Computed values

At the r2SCAN+rVV10 shifted to the HSE06 gap level, YAlTe2 (yttrium aluminum telluride) (No. 6) shows a refractive index at 589 nm (along b) of 2.71, a refractive index at 589 nm (at 3° from a) of 4.06 and a refractive index at 589 nm (nearly perpendicular to the ab plane) of 4.46.
According to r2SCAN, Ti4InC2Sb (P-6m2) has a field gradient Vzz (Sb) of -26.4 ×10²¹ V/m², a field gradient's asymmetry (Sb) of 0.00, a quadrupole coupling size (Sb) of 346 MHz and a highest NQR line (Sb) of 104 MHz.
At the r2SCAN+D3(BJ)-ATM+SOC level, a (10-10)-oriented surface of La6GaSb2 (lanthanum gallium antimonide) (No. 189) (d_slab = 14.7 Å) (remark: doubtful: it includes the strain energy of another functional's geometry) shows a surface energy of 0.91 J/m².
According to r2SCAN+rVV10, C6H12N2O2S (No. 2) has a volume of 8.3 Å³ per atom. When it is measured, the volume is 8.89 Å³/atom (296 K, diffraction).
At the r2SCAN + spin-orbit coupling level, electrons in wurtzite ZnSe (P63mc) shows a Seebeck coefficient at 300 K (doping 1e+18 per cm³) of -236 μV/K, a Seebeck coefficient at 300 K (doping 1e+19 per cm³) of -83 μV/K and a Seebeck coefficient at 300 K (doping 1e+20 per cm³) of -22 μV/K.
According to r2SCAN, Al32SbN31 (No. 215) has a bulk modulus of 198 GPa.
According to r2SCAN, BaPt2O4 (barium platinum oxide) (No. 88) has a wavelength (dip in reflectance) of 630 nm and a reflectance (dip in reflectance) of 3 %.
At the r2SCAN level, NdMgGa intermetallic (No. 189) shows a volume of 24.2 Å³ per atom. In the lab, NdMgGa (P-62m) shows a volume of 24.05 Å³/atom (diffraction).
At the r2SCAN level, NbRh4Ga3 intermetallic (No. 51) shows a calculated band gap of 0.00 eV.
According to HSE06, SnSi3O8 (No. 65) has a calculated band gap of 5.52 eV.
According to r2SCAN, Mg5Ag6In intermetallic (No. 71) has a shear modulus of 31.3 GPa, a Young's modulus of 82.1 GPa, a Poisson ratio of 0.31, a density of 6.70 g/cm³, a hydrostatic bulk modulus of 73.6 GPa and a universal anisotropy index of 3.1.
At the r2SCAN level, Mn3Rh4Ge (I4/mmm) shows an electrons per atom (filled shells, Ge 4p) of 2.9 and a band centre from the Fermi level (filled shells, Ge 4p) of -4.36 eV.